Computed values

At the r2SCAN level, ThCr2Si2-type BaPd$_{2}$As$_{2}$ shows a hull distance of 25 meV per atom, an E$_{coh}$ of 4.02 eV atom⁻¹, a N(E$_{F}$) of 0.43 per eV per atom, a bare Sommerfeld coefficient of 5.00 mJ/(mol K²) and a mass density of 7.80 g cm⁻³. Experiment gives it a Sommerfeld coefficient of 6.1 mJ/(mol K²) (by heat capacity, on single crystals).
At the r2SCAN level, RbZn(HSeO$_{3}$)$_{2}$Br (P2/c) shows a vibrational entropy at 50 K of 48 J/(mol K), a vibrational entropy at 100 K of 121 J/(mol K), a vibrational entropy at 200 K of 235 J/(mol K), a vibrational entropy at 298 K of 320 J/(mol K), a vibrational entropy at 600 K of 500 J/(mol K) and a vibrational entropy at 1000 K of 649 J/(mol K).
At the r²SCAN+rVV10 level, Bi$_{2}$AuSe$_{2}$ (P2$_{1}$/m) shows a hull distance of 108 meV per atom, an E$_{coh}$ of 3.05 eV atom⁻¹, a N(E$_{F}$) of 0.19 per eV per atom, a bare Sommerfeld coefficient of 2.30 mJ/(mol K²), a mass density of 9.21 g cm⁻³ and a formation energy E$_{f}$ calculated with spin–orbit coupling (SOC) of -0.113 eV atom⁻¹.
At the r2SCAN level, CeY$_{4}$N$_{5}$ (I4/m) shows a heat capacity at constant volume (50 K) of 28 J/(mol K), a heat capacity at constant volume (100 K) of 94 J/(mol K), a heat capacity at constant volume (200 K) of 178 J/(mol K), a heat capacity at constant volume (298 K) of 212 J/(mol K), a heat capacity at constant volume (600 K) of 239 J/(mol K) and a heat capacity at constant volume (1000 K) of 246 J/(mol K).
According to PBEsol+DMFT, PdIn (R$\bar{3}$m) has an electronic specific heat coefficient of 1.862 mJ/(mol K²).
At the PBEsol+DMFT level, NiAu$_{2}$Zn (I$\bar{4}$m2) shows an electronic specific heat coefficient of 4.860 mJ/(mol K²).
At the PBEsol+DMFT level, LiAgCu$_{4}$Ga$_{2}$S$_{8}$ (Amm2) (remark: doubtful: the k-mesh, or the interpolation on it, may be too coarse) shows an electronic specific heat coefficient of 23.12 mJ/(mol K²).
According to r2SCAN, L21 Ni$_{2}$VAl has a vibrational entropy at 50 K of 12.4 J/(mol K), a vibrational entropy at 100 K of 40.4 J/(mol K), a vibrational entropy at 200 K of 89.2 J/(mol K), a vibrational entropy at 298 K of 124.4 J/(mol K), a vibrational entropy at 600 K of 190.8 J/(mol K) and a vibrational entropy at 1000 K of 240.8 J/(mol K).
According to r²SCAN+rVV10, LiTi$_{3}$S$_{6}$ (P$\bar{3}$m1) has a vibrational entropy at 50 K of 14 J/(mol K), a vibrational entropy at 100 K of 59 J/(mol K), a vibrational entropy at 200 K of 165 J/(mol K), a vibrational entropy at 298 K of 248 J/(mol K), a vibrational entropy at 600 K of 411 J/(mol K) and a vibrational entropy at 1000 K of 536 J/(mol K).
At the PBEsol+DMFT level, Sc$_{3}$Rh$_{2}$Pt (P4/mmm) (under biaxial strain of -3% in the (001) plane) shows an electronic specific heat coefficient of 4.812 mJ/(mol K²).
At the r²SCAN+U level, AlCr$_{2}$VO$_{6}$ (R3) shows a vibrational entropy at 50 K of 2 J/(mol K), a vibrational entropy at 100 K of 16 J/(mol K), a vibrational entropy at 200 K of 71 J/(mol K), a vibrational entropy at 298 K of 131 J/(mol K), a vibrational entropy at 600 K of 274 J/(mol K) and a vibrational entropy at 1000 K of 393 J/(mol K).
At the r2SCAN level, SrCa$_{8}$Pd$_{6}$ (R$\bar{3}$) shows a hull distance of 65 meV per atom, an E$_{coh}$ of 3.42 eV atom⁻¹, a N(E$_{F}$) of 0.41 per eV per atom, a bare Sommerfeld coefficient of 14.5 mJ/(mol K²) and a mass density of 4.37 g cm⁻³.
According to r2SCAN, SrSc$_{2}$Pt$_{2}$ (I4/mmm) has a hull distance of 0.0 meV per atom, an E$_{coh}$ of 5.31 eV atom⁻¹, a N(E$_{F}$) of 0.56 per eV per atom, a bare Sommerfeld coefficient of 6.55 mJ/(mol K²), a mass density of 8.09 g cm⁻³ and a formation energy E$_{f}$ calculated with spin–orbit coupling (SOC) of -1.059 eV atom⁻¹.
According to r2SCAN, Ca$_{3}$Ni$_{2}$Cu$_{2}$As$_{4}$ (P$\bar{3}$m1) has a hull distance of 37 meV per atom, an E$_{coh}$ of 3.97 eV atom⁻¹, a N(E$_{F}$) of 0.36 per eV per atom, a bare Sommerfeld coefficient of 9.2 mJ/(mol K²) and a mass density of 5.28 g cm⁻³.
At the PBEsol+DMFT level, Ti2ZnAl3 (Cmmm) shows an electronic specific heat coefficient of 8.616 mJ/(mol K²).
At the r2SCAN level, ScInN$_{2}$ (P$\bar{3}$m1) shows a lowest zone-centre optic mode frequency (negative when imaginary) of 79.30 1/cm, a direction-averaged CLTE at 300 K of 9.009 ppm/°C, an average Grüneisen parameter at 300 K of 1.953, a constant-pressure heat capacity at 300 K of 81.36 J/(mol K) and an entropy at 298.15 K of 81.64 J/(mol K).
At the PBEsol+DMFT level, Cr4Ru (I4/m) shows an electronic specific heat coefficient of 18.785 mJ/(mol K²).
At the r²SCAN+rVV10 level, Mg$_{2}$Cd$_{3}$TeS$_{4}$ (I$\bar{4}$m2) shows a vibrational entropy at 50 K of 54 J/(mol K), a vibrational entropy at 100 K of 130 J/(mol K), a vibrational entropy at 200 K of 254 J/(mol K), a vibrational entropy at 298 K of 341 J/(mol K), a vibrational entropy at 600 K of 508 J/(mol K) and a vibrational entropy at 1000 K of 633 J/(mol K).
According to LDA, antifluorite Li2S (Fm-3m) has a lowest zone-centre optic mode frequency (negative when imaginary) of 355.4 1/cm, a direction-averaged CLTE at 300 K of 20.36 ppm/°C, an average Grüneisen parameter at 300 K of 1.199, a constant-pressure heat capacity at 300 K of 62.82 J/(mol K) and an entropy at 298.15 K of 56.70 J/(mol K). Experimentally, it has a standard entropy of 62.76 J/(mol K) (C1, 298.15 K).
According to r2SCAN, Ca$_{2}$ZnAsP (Cmc2$_{1}$) has a vibrational entropy at 50 K of 13.5 J/(mol K), a vibrational entropy at 100 K of 50.0 J/(mol K), a vibrational entropy at 200 K of 115.0 J/(mol K), a vibrational entropy at 298 K of 160.0 J/(mol K), a vibrational entropy at 600 K of 244.0 J/(mol K) and a vibrational entropy at 1000 K of 307.0 J/(mol K).
According to PBEsol+DMFT, RuNi$_{3}$Cu$_{4}$ (Cmm2) has an electronic specific heat coefficient of 48.176 mJ/(mol K²).
According to r²SCAN+rVV10, CeNpPO (Cmc2$_{1}$) has a hull distance of 162 meV per atom, an E$_{coh}$ of 6.06 eV atom⁻¹, a N(E$_{F}$) of 0.90 per eV per atom, a bare Sommerfeld coefficient of 8.48 mJ/(mol K²), a mass density of 7.71 g cm⁻³ and a formation energy E$_{f}$ calculated with spin–orbit coupling (SOC) of -2.114 eV atom⁻¹.
According to r2SCAN, Ba$_{2}$Ag$_{3}$ZnAl$_{4}$ (P$\bar{4}$m2) has a hull distance of 86 meV per atom, an E$_{coh}$ of 3.07 eV atom⁻¹, a N(E$_{F}$) of 0.63 per eV per atom, a bare Sommerfeld coefficient of 14.8 mJ/(mol K²) and a mass density of 5.46 g cm⁻³.
According to r2SCAN, VRh (Cmmm) has a hull distance of 0.0 meV per atom, an E$_{coh}$ of 5.50 eV atom⁻¹, a N(E$_{F}$) of 0.46 per eV per atom, a bare Sommerfeld coefficient of 2.16 mJ/(mol K²) and a mass density of 9.51 g cm⁻³.